formula	symmetry	system	method	electronic specific-heat coefficient γ [mJ/(mol K²)]	observed
Au2AgNiIn2	C2	-	PBEsol+DMFT	8.550	-
Co7Al	Fm-3m	-	PBEsol+DMFT	74.448	-
AlNiPt2	P4/mmm	-	PBEsol+DMFT	15.676	-
CuAg3V4O12	Immm	-3% biaxial strain in the (001) plane	PBEsol+DMFT	43.18	-
MoN	Pm-3m	-	PBEsol+DMFT	2.262	-
W4Ru2CoCu	Amm2	-	PBEsol+DMFT	13.648	-
IrNi4(101)	I4/m	9.0 Å film	PBEsol+DMFT	47.550	-
Zr4VCN4(110)	I4mm	4.5 Å film	PBEsol+DMFT	29.14	-
Ti2ZrMoC4	R3m	-	PBEsol+DMFT	5.064	-
Zr2MnZn	P4/mmm	-	PBEsol+DMFT	7.904	-
HfNbSi2C4	Pm	1 + 1 superlattice	PBEsol+DMFT	5.760	-
kotulskite (PdTe)	-	-1.5% uniaxial strain along [0001]	PBEsol+DMFT	2.724	PdTe (P63/mmc): Sommerfeld coefficient = 6.3 mJ/(mol K²) (below 10 K, from the heat capacity, on a polycrystal)
Pd4Co5Ni	P-6m2	-	PBEsol+DMFT	296.1	-
Fe2IrAl3(110)	P4/mmm	6.2 Å film	PBEsol+DMFT	73.32	-
TiTa7	P4/mmm	-	PBEsol+DMFT	31.000	-
MoAl	P4/nmm	-	PBEsol+DMFT	2.398	-